Simulation summary

SrSc2O4 (Ama2), +0.5% biaxial strain in the (010) plane / DFT (PBEsol) / volume 16.8 Å³/atom
K2PmTbSe4 (P2/m) / r2SCAN+rVV10 / hole effective mass along [100] 0.53 m_e / m_h* (∥ b) 0.53 m_e / out-of-plane hole effective mass (⊥ ab) 2.8 m_e
YScCd (I4mm) / SevenNet-l3i5 (machine-learned potential) / elastic stiffness coefficient c44 22.52 GPa / Poisson's ratio (Voigt–Reuss–Hill average) 0.334 / polycrystalline longitudinal elastic wave velocity v_l 3.413 km s⁻¹ / v_t (polycrystal) 1.705 km s⁻¹ / Debye temperature from elastic constants 193.4 K
Sc3CSbN (P-3m1) / DFT (r2SCAN) / spectral width of the hyperbolic regime 0.09 eV / mean imaginary dielectric constant ε₂ due to interband transitions at wavelengths of 800 to 2500 nm 27
K2AgTaTe4 (Fddd) / r2SCAN+rVV10 / crystal density 5.09 g/cm^3 / signed distance to the hull of all other phases (positive above) -4 meV/atom / atomisation energy per atom 3.63 eV/atom
MoFe2B4 (Immm), (001)-oriented surface, Fe-terminated, with B beneath / DFT (r2SCAN) / vertical relaxation of surface iron (negative towards the centre of the slab) -0.02 Å
RbKSeO3 (P-3m1) / DFT (r2SCAN) / formation enthalpy -1.61 eV/atom
CdZn4Te5 (P3m1) / HSE06 with spin–orbit coupling / thermoelectric power of the undoped crystal at 900 K -539 μV/K
La3Ga4Cl (I4/mcm), holes / r2SCAN with spin–orbit coupling (remark: The undoped crystal's own electrons and holes change the coefficient by 10 μV/K or more up to 10²¹ per cm³ at 300 K, up to 10²¹ at 600 K and up to 10²¹ at 900 K, and the second set's often at heavier doping and lower temperature too. Those values, of which some even have their sign reversed, hang on the overlap, and on giving electrons and holes the same relaxation time. r2SCAN can close a real gap. HSE06 gives these bands no gap) / Seebeck coefficient S at T = 300 K and doping concentration 1e+18 cm⁻³ -4 μV/K / Seebeck coefficient S at T = 300 K and doping concentration 1e+19 cm⁻³ -4 μV/K / Seebeck coefficient S at T = 300 K and doping concentration 1e+20 cm⁻³ -4 μV/K / Seebeck coefficient S at T = 300 K and doping concentration 1e+21 cm⁻³ -3 μV/K
olivine Mg2SiO4 / DFT (r2SCAN) / Frohlich mass (hole) 2.5 m_e / electron Fröhlich mass 0.43 m_e
Hf3TiN4 (Pm-3m) / DFT (r2SCAN) / color coordinate L* 96 / a* -6 / b* 13 / C* 14
Ti2NbAl5 (I4/mmm), sheared by +2.25% between the [100] and [001] axes / DFT (r2SCAN) / average nearest-neighbor distance ⟨d_NN⟩ 2.748 Å / distance from aluminum to the closest atom in its first coordination shell 2.730 Å / maximum first-shell Al–neighbour separation r_max 2.910 Å
Sc6Ge2As3Te (C2/m) / DFT (r2SCAN) / D(E_F) with spin-orbit interaction 0.29 per eV per atom
Hf2TiMoN4 (P2/m) / DFT (r2SCAN) / crystal density 10.76 g/cm^3 / average nearest-neighbor distance ⟨d_NN⟩ 2.185 Å / length of lattice vector a 5.320 Å / length of lattice vector b 3.141 Å / c-axis lattice parameter 5.467 Å / conventional unit cell angle β 109.9 °
CsK2 (P63/mmc) / DFT (r2SCAN) / volume 92.6 Å³/atom; vs experiment: volume = 87.50 Å³/atom (diffraction)
Ga2ScAl3N4P2 (Cm), +2% equibiaxial strain in (001) / hybrid DFT (HSE06) / maximum first-shell Sc–neighbour separation r_max 2.128 Å / lattice strain perpendicular to the (001) planes -1.364 %
GaS (R-3m), molybdenum dopant on a sulfur site, 1 in every 14 substituted / PET-OMat-S (machine-learned potential) (remark: doubtful: it includes the strain energy of another functional's geometry) / substitutional energy 5.09 eV
Cs2Ni2RhS4 (Fmmm) / r2SCAN+rVV10 / nickel site moment 0.11 Bohr magnetons / rhodium site moment 0.57 Bohr magnetons
Na3GaB4O9 (P21/m) / DFT (r2SCAN) / static k value 5.9
In2CrTiF8 (P-1), (010)-oriented surface, terminated by a half-occupied layer of In, with 2 F beneath, from the bulk band edges / hybrid DFT (HSE06) / surface ionization energy 4.86 eV
HfNb5C4 (C2/m), (100)-oriented surface, 13.2 Å thick film / DFT (r2SCAN) / average nearest-neighbor distance ⟨d_NN⟩ 2.168 Å / slab thickness between the outermost nuclei 11.37 Å / minimum distance between any two atoms 2.096 Å
BaPuCl5 (C2/c) / r2SCAN+U / 5p orbital population per Ba atom (occupied states) 6.0 / Ba 5p-band center vs. VBM (occupied states) -12.19 eV / 6d orbital population per Pu atom (occupied states) 1.7 / 5f orbital population per Pu atom (occupied states) 5.2 / Pu 5f-band center vs. VBM (occupied states) -0.61 eV / 3p orbital population per Cl atom (occupied states) 5.5
SrMnNiGa2 (C2) / PET-OMat-S (machine-learned potential) / polycrystalline shear modulus in the Voigt-Reuss-Hill approximation 11.82 GPa / polycrystalline Young's modulus (Hill) 32.73 GPa / Poisson's ratio (Voigt–Reuss–Hill average) 0.385 / polycrystalline longitudinal elastic wave velocity v_l 3.304 km s⁻¹ / v_t (polycrystal) 1.431 km s⁻¹ / Debye temperature from elastic constants 178.5 K
Th3P4-type La3S4 / DFT (r2SCAN) / formation enthalpy -2.47 eV/atom; vs experiment: formation enthalpy = -401 kcal/mol (298 K)